Calculated properties

When anti-Th3P4-type La₄Sb₃ is calculated with PBEsol+SOC, the electron-phonon coupling strength is 0.55, the Σλ_ν/λ for the three lowest phonon branches (ν = 1–3) is 10 %, the superconducting Tc is 1.2 K, the superconducting Tc from anisotropic theory is 1.3 K, the superconducting transition temperature from the McMillan formula is 1.4 K and the superconducting transition temperature from the Allen–Dynes formula is 1.4 K. As measured, it has a superconducting temperature of 0.25 K (anti-Th3P4 type). When the (30-34) surface of Sc2WB6 in P63/mmc is calculated with r2SCAN, the work function φ is 4.1 eV. When tetragonal MgZrMo in #129 is calculated with r2SCAN, the average Bader volume of Mg is 16.9 Å3, the average Bader volume of Zr is 23.5 Å3 and the average Bader volume of Mo is 20.4 Å3. When Ca_Al in monoclinic Ca₁₁Al₁₄O₃₂ in #5 (4c site (0.02, 0.13, 0.29)) is calculated with r²SCAN with HSE06 band edges (remark: further charges may be stable), the number of singly occupied orbitals in the 0 charge state is 1 and the number of singly occupied orbitals in the -1 charge state is 0.00. We ran HSE06 on trigonal LaLi₂InO₄ in #164 and found that its crystal density is 4.406 g/cm3, its mean distance to the closest neighbouring atom is 1.908 Å, its cell parameter a is 3.535 Å, its unit-cell parameter c is 11.55 Å and its ⟨d⟩ from the Li site to its 2 NNs is 1.769 Å. When tetragonal strontium thioaluminate in #97 (same cell size and shape as BaAl₂S₄) is calculated with HISS, the lowest optical-branch frequency at the BZ center (negative for an imaginary mode) is 47.20 cm^-1. We ran r2SCAN on tetragonal CaCu₄P₂ in #136 and found that its plasma frequency along the a axis is 2.5 eV and its plasma frequency ωp along c is 4.0 eV. When Ca2NpIr3 in R-3m is calculated with r2SCAN, the DOS at the Fermi level (SOC included) is 0.74 per eV per atom. When tetragonal Cs₂MgBr₄ in #139 is calculated with HSE06, the calculated VBM–CBM gap is 4.9 eV. When tetragonal Zr₆RuPt in #139 is calculated with r2SCAN, the spectral width of the indefinite-permittivity range is 0.00 eV and the avg. Im ε_inter for λ from 800 to 2500 nm is 49. We ran HSE06 on Ag hopping between interstitial positions in orthorhombic disilicon dinitride oxide (q = +1) (remark: this method missed its lab check) and found that its [0 0 1] migration barrier is 0.64 eV. When tetragonal Hf₂ZrCo in #123 is calculated with r2SCAN, the D(EF) is 0.83 per eV per atom. We ran PBEsol+DMFT on trigonal VPtSe₂Te₂ in #164 (same cell size and shape as TaPtSe₂Te₂) and found that its largest persistent d-electron local moment in the paramagnet is 1.142 μ_B, its largest instantaneous d-shell magnetic moment is 2.171 μ_B and its quasiparticle mass renormalisation is 2.015. We ran r²SCAN with HSE06 band edges on Taᵢ in corundum-type Mg₄Ta₂O₉ (remark: further charges may be stable) and found that its number of singly occupied orbitals in the +5 charge state is 0.00, its number of singly occupied orbitals in the +4 charge state is 1, its number of singly occupied orbitals in the +3 charge state is 0.00, its number of singly occupied orbitals in the +2 charge state is 1, its number of singly occupied orbitals in the +1 charge state is 0.00 and its number of singly occupied orbitals in the -1 charge state is 0.00. We ran HSE06+SOC on CB electrons in tetragonal Sr₂BiGaO₆ in #87 and found that its 300 K Seebeck coefficient when doped to 1e+18 carriers per cubic centimeter is -342 μV K⁻¹, its 300 K Seebeck coefficient when doped to 1e+19 carriers per cubic centimeter is -158 μV K⁻¹ and its 300 K Seebeck coefficient when doped to 1e+20 carriers per cubic centimeter is -44 μV K⁻¹. We ran r²SCAN+rVV10 on C3H10BF4N in P21/m and found that its shortest H–N bond length is 1.03 Å, its shortest C–H bond length is 1.09 Å and its shortest B–F bond length is 1.40 Å. We ran r²SCAN+D3(BJ)+SOC on TaN in P-62m (-0.8% biaxial strain in the (0001) plane) and found that its near-Fermi-level density of states (DOS, window half-width ≈ 0.2 eV) is 0.085 states/eV per atom, its strain energy per atom is 3.323 meV atom⁻¹ and its average in-plane stress (tensile positive) is -5.955 GPa. We ran MACE-MPA-0 (machine-learned potential) on Ir3Co in I4/mmm (-2% uniaxial strain along [001]) and found that its strain energy per atom is 7.248 meV atom⁻¹ and its tension-positive uniaxial stress is -8.493 GPa. We ran r2SCAN on tetragonal CrAu₄ in #87 and found that its relative change in magnetic moment per unit volumetric strain, (dM/M)/(dV/V) is 0.32 and its bulk modulus (K) is 143 GPa. When orthorhombic Sm₃Tl₅ in #63 is calculated with r2SCAN, the interband ε2 at 0.5 eV is 66, the interband ε2 at 0.75 eV is 47, the interband ε2 at 1 eV is 42, the interband ε2 at 1.25 eV is 32, the interband ε2 at 1.5 eV is 28 and the interband ε2 at 2 eV is 21. When La3Ag2Al9 in Immm is calculated with r2SCAN, the interband ε2 at 0.5 eV is 62, the interband ε2 at 0.75 eV is 40, the interband ε2 at 1 eV is 39, the interband ε2 at 1.25 eV is 34, the interband ε2 at 1.5 eV is 31 and the interband ε2 at 2 eV is 28. When Sc6NiSi2 in P-62m is calculated with r2SCAN, the worst-axis ρ0λ is 58.9 ×10⁻¹⁶ Ω m² and the transport spin polarisation is 3 %. When monoclinic Sr₂Np₂O₇ in #11 is calculated with r2SCAN, the rms displacement of Sr along the a axis at 298 K is 0.090 Å, the rms displacement of Sr along the b axis at 298 K is 0.081 Å, the 298 K rms displacement ⟨u_c²⟩^(1/2) of strontium atoms is 0.079 Å, the rms displacement of Np along the a axis at 298 K is 0.061 Å, the rms displacement of Np along the b axis at 298 K is 0.068 Å and the 298 K rms displacement ⟨u_c²⟩^(1/2) of neptunium atoms is 0.059 Å. When cobalt triantimonide skutterudite is calculated with r2SCAN, the mean linear CTE at 300 K is 8.5 ×10⁻⁶ K⁻¹, the mean αL (300–1000 K) is 8.9 ×10⁻⁶ K⁻¹, the mean linear CTE at 300 K (full QHA) is 8.9 ×10⁻⁶ K⁻¹, the mean Gruneisen coefficient γ(300 K) is 1.38, the thermal pressure coefficient at 300 K is 2.3 MPa/K and the volumetric expansion from zero-point vibrations relative to the static lattice is 0.35 % of volume. When CoSb3 (Im-3) is measured, the linear thermal expansion coefficient is 9.9 10⁻⁶/K (skutterudite, 300 to 800 K, synchrotron powder XRD) and the Grüneisen parameter is 1.3 (powder, 300 K, 3αBVm/CV from X-ray expansion).